First-principles data

r2SCAN, quasi-harmonic to first order, at constant pressure, with the electrons' part, if any gives Sc2InS4 in Fd-3m a heat capacity at constant pressure at 300 K (r2SCAN) of 165.9 J/(mol K).
DFT-r2SCAN predicts that PtV₃O₉ in #15 has an E_above_hull of 55 meV/atom, an E_coh per atom of 5.54 eV atom⁻¹, a density of states at the Fermi level of 0.16 per eV per atom, a γ_band of 4.9 mJ/(mol K²), a mass density of 4.17 g/cm³ and a formation energy E_f calculated with spin–orbit coupling (SOC) of -2.067 eV atom⁻¹.
DFT-r2SCAN gives TaNi₂Al₃ in #123 an E_above_hull of 46 meV/atom, an E_coh per atom of 5.23 eV atom⁻¹, a density of states at the Fermi level of 0.36 per eV per atom, a γ_band of 5.10 mJ/(mol K²), a mass density of 7.90 g/cm³ and a formation energy E_f calculated with spin–orbit coupling (SOC) of -0.558 eV atom⁻¹.
PET-OMAD-S (machine-learned potential) predicts that IrRh in #187 has a softest optical mode frequency at q = 0 (negative if unstable) of 149.1 cm⁻¹, an average linear thermal expansion coefficient at 300 K of 8.089 ×10⁻⁶ K⁻¹, an α⊥c(300 K) of 6.729 ×10⁻⁶ K⁻¹, a linear expansion coefficient α∥c at 300 K of 10.81 ×10⁻⁶ K⁻¹, an average Grüneisen parameter at 300 K of 2.817 and a constant-pressure heat capacity (Cp) at 300 K of 48.30 J/(mol K).
DFT-r2SCAN predicts that SrCa2Au2 in P4/mbm has an E_above_hull of 54 meV/atom, an E_coh per atom of 3.24 eV atom⁻¹, a density of states at the Fermi level of 0.79 per eV per atom, a γ_band of 9.30 mJ/(mol K²), a mass density of 6.52 g/cm³ and a formation energy E_f calculated with spin–orbit coupling (SOC) of -0.688 eV atom⁻¹.
PBEsol+DMFT gives FeCo₄Mn in #191 a γel of 82.86 mJ/(mol K²).
PBEsol+DMFT gives Ta₃Ru in #71 a γel of 5.232 mJ/(mol K²).
DFT-r2SCAN gives sodium thallide (NaTl) in #63 an E_above_hull of 48 meV/atom, an E_coh per atom of 1.70 eV atom⁻¹, a density of states at the Fermi level of 0.47 per eV per atom, a γ_band of 2.24 mJ/(mol K²), a mass density of 6.41 g/cm³ and a formation energy E_f calculated with spin–orbit coupling (SOC) of -0.158 eV atom⁻¹. Measurements on NaTl (Fd-3m) find a formation enthalpy of -37.65 kJ/mol (quoted from Kubaschewski).
r2SCAN+rVV10 gives a-As–Se–S (9 at.% As, 6 at.% Se and 85 at.% S) (remark: a learned potential made the glass) a phonon entropy at 300 K of 4.07 k_B per atom and a phonon zero-point energy of 40.7 meV/atom.
r2SCAN+rVV10 gives amorphous Si oxynitride with 55% N (remark: a learned potential made the glass) a phonon entropy at 300 K of 1.35 k_B per atom and a phonon zero-point energy of 109 meV/atom.
DFT-r2SCAN gives Ca₃Ni₂Pt₇ in #166 an E_above_hull of 23 meV/atom, an E_coh per atom of 5.38 eV atom⁻¹, a density of states at the Fermi level of 0.47 per eV per atom, a γ_band of 13.2 mJ/(mol K²), a mass density of 12.64 g/cm³ and a formation energy E_f calculated with spin–orbit coupling (SOC) of -0.752 eV atom⁻¹.
DFT-r2SCAN gives Zr₃AuAl₃ in #63 an E_above_hull of 79 meV/atom, an E_coh per atom of 5.01 eV atom⁻¹, a density of states at the Fermi level of 0.54 per eV per atom, a γ_band of 8.96 mJ/(mol K²), a mass density of 6.80 g/cm³ and a formation energy E_f calculated with spin–orbit coupling (SOC) of -0.560 eV atom⁻¹.
DFT-PBEsol predicts that V₃Mo₅ in #229 has a softest optical mode frequency at q = 0 (negative if unstable) of 188.0 cm⁻¹, an average linear thermal expansion coefficient at 300 K of 5.551 ×10⁻⁶ K⁻¹, an average Grüneisen parameter at 300 K of 1.587, a constant-pressure heat capacity (Cp) at 300 K of 186.32 J/(mol K) and a S_298.15 of 211.44 J/(mol K).
DFT-PBEsol gives AgGaSeTe in I212121 a softest optical mode frequency at q = 0 (negative if unstable) of 22.25 cm⁻¹, an average linear thermal expansion coefficient at 300 K of 5.507 ×10⁻⁶ K⁻¹, an average Grüneisen parameter at 300 K of 0.593, a constant-pressure heat capacity (Cp) at 300 K of 96.28 J/(mol K) and a S_298.15 of 171.68 J/(mol K).
PBEsol+DMFT predicts that SrCoSn₂Ge in #107 has a γel of 6.685 mJ/(mol K²).
r2SCAN+rVV10 gives La₂IrBr in #166 an E_above_hull of 0.0 meV/atom, an E_coh per atom of 5.75 eV atom⁻¹, a density of states at the Fermi level of 0.33 per eV per atom, a γ_band of 3.12 mJ/(mol K²), a mass density of 7.77 g/cm³ and a formation energy E_f calculated with spin–orbit coupling (SOC) of -1.351 eV atom⁻¹.
DFT-PBEsol gives antiperovskite Y₃AlC a softest optical mode frequency at q = 0 (negative if unstable) of 101.3 cm⁻¹, a constant-pressure heat capacity (Cp) at 300 K of 113.55 J/(mol K) and a S_298.15 of 155.10 J/(mol K).
DFT-r2SCAN gives Zr2Cu2In in Cmmm an E_above_hull of 46 meV/atom, an E_coh per atom of 4.61 eV atom⁻¹, a density of states at the Fermi level of 0.53 per eV per atom, a γ_band of 6.20 mJ/(mol K²) and a mass density of 7.77 g/cm³.
DFT-r2SCAN gives HoAuGe in #186 (remark: 4f levels left out) an E_above_hull of 0.0 meV/atom, a density of states at the Fermi level of 0.11 per eV per atom, a γ_band of 0.78 mJ/(mol K²), a mass density of 11.73 g/cm³ and a formation energy E_f calculated with spin–orbit coupling (SOC) of -0.921 eV atom⁻¹.
r2SCAN+rVV10 predicts that BaGdAgS₃ in #63 has a constant-volume heat capacity at 50 K of 53.4 J/(mol K), a constant-volume heat capacity at 100 K of 98.4 J/(mol K), a constant-volume heat capacity at 200 K of 132.0 J/(mol K), a constant-volume heat capacity at 298 K of 141.0 J/(mol K), a constant-volume heat capacity at 600 K of 147.6 J/(mol K) and a constant-volume heat capacity at 1000 K of 148.8 J/(mol K).
DFT-r2SCAN gives Ba3SrRu2O9 in C2/c a constant-volume heat capacity at 50 K of 86 J/(mol K), a constant-volume heat capacity at 100 K of 166 J/(mol K), a constant-volume heat capacity at 200 K of 261 J/(mol K), a constant-volume heat capacity at 298 K of 308 J/(mol K), a constant-volume heat capacity at 600 K of 354 J/(mol K) and a constant-volume heat capacity at 1000 K of 366 J/(mol K).
r2SCAN+rVV10 gives Na2Cr2TiTe6 in C2/m an E_above_hull of 34 meV/atom, an E_coh per atom of 3.44 eV atom⁻¹, a density of states at the Fermi level of 0.11 per eV per atom, a γ_band of 2.9 mJ/(mol K²), a mass density of 5.25 g/cm³ and a formation energy E_f calculated with spin–orbit coupling (SOC) of -0.736 eV atom⁻¹.
PBEsol+DMFT predicts that TiCo₇ in #187 (biaxially strained by -1.5% in the (0001) plane) has a γel of 53.432 mJ/(mol K²).
r2SCAN+rVV10 predicts that RhSeF in #156 has a constant-volume heat capacity at 50 K of 13.5 J/(mol K), a constant-volume heat capacity at 100 K of 36.6 J/(mol K), a constant-volume heat capacity at 200 K of 60.3 J/(mol K), a constant-volume heat capacity at 298 K of 67.8 J/(mol K), a constant-volume heat capacity at 600 K of 72.9 J/(mol K) and a constant-volume heat capacity at 1000 K of 74.1 J/(mol K).
r2SCAN+rVV10 predicts that Rb₂PuZrSe₄ in #10 has an E_above_hull of 28 meV/atom, an E_coh per atom of 4.44 eV atom⁻¹, a γ_band of 8.16 mJ/(mol K²), a mass density of 5.83 g/cm³ and a formation energy E_f calculated with spin–orbit coupling (SOC) of -1.661 eV atom⁻¹.
r2SCAN+U predicts that MgNiPt₂O₆ in #65 has a vibrational entropy at 50 K of 8 J/(mol K), a vibrational entropy at 100 K of 34 J/(mol K), a vibrational entropy at 200 K of 98 J/(mol K), a vibrational entropy at 298 K of 159 J/(mol K), a vibrational entropy at 600 K of 303 J/(mol K) and a vibrational entropy at 1000 K of 422 J/(mol K).
DFT-r2SCAN gives BaMg₄Ge₃ in #123 an E_above_hull of 0.0 meV/atom, an E_coh per atom of 3.05 eV atom⁻¹, a density of states at the Fermi level of 0.07 per eV per atom, a γ_band of 1.36 mJ/(mol K²) and a mass density of 4.01 g/cm³.
r2SCAN+rVV10 gives TlLa₅Te₄ in #87 an E_above_hull of 0.0 meV/atom, an E_coh per atom of 4.96 eV atom⁻¹, a density of states at the Fermi level of 0.46 per eV per atom, a γ_band of 10.9 mJ/(mol K²), a mass density of 6.86 g/cm³ and a formation energy E_f calculated with spin–orbit coupling (SOC) of -1.623 eV atom⁻¹.
DFT-PBEsol gives CaGe in Cmcm a softest optical mode frequency at q = 0 (negative if unstable) of 93.47 cm⁻¹, an average linear thermal expansion coefficient at 300 K of 15.20 ×10⁻⁶ K⁻¹, an average Grüneisen parameter at 300 K of 1.392, a constant-pressure heat capacity (Cp) at 300 K of 49.08 J/(mol K) and a S_298.15 of 70.24 J/(mol K).
r2SCAN+rVV10 gives Rb4LiCe3Se8 in R-3m an E_above_hull of 38 meV/atom, an E_coh per atom of 4.24 eV atom⁻¹, a density of states at the Fermi level of 0.92 per eV per atom, a γ_band of 34.7 mJ/(mol K²) and a mass density of 4.67 g/cm³.
DFT-r2SCAN gives ilmenite-type magnesium metastannate (MgSnO3) in #148 an average linear thermal expansion coefficient at 300 K of 7.142 ×10⁻⁶ K⁻¹, an average Grüneisen parameter at 300 K of 1.257, a constant-pressure heat capacity (Cp) at 300 K of 93.55 J/(mol K) and a S_298.15 of 79.85 J/(mol K).
DFT-r2SCAN predicts that Ti₂V₂Mo₅ in #1 has an E_above_hull of 35 meV/atom, an E_coh per atom of 5.31 eV atom⁻¹, a density of states at the Fermi level of 0.89 per eV per atom, a γ_band of 18.81 mJ/(mol K²) and a mass density of 8.24 g/cm³.